Experimental results

[lab-measured] NaAgC2N2 (C2/c, 24 atoms per cell, diffraction): cell volume = 423 Å³
[lab-measured] C12H26Cl2N2O4Pd (P-1, Z = 1, 100 K, diffraction): cell volume = 398 Å³
[lab-measured] NaAlH4 (scheelite type, I41/a, 24 atoms per cell): cell volume = 287 Å³
[lab-measured] NiSe2 (penroseite, Pa-3, 12 atoms per cell): cell volume = 215 Å³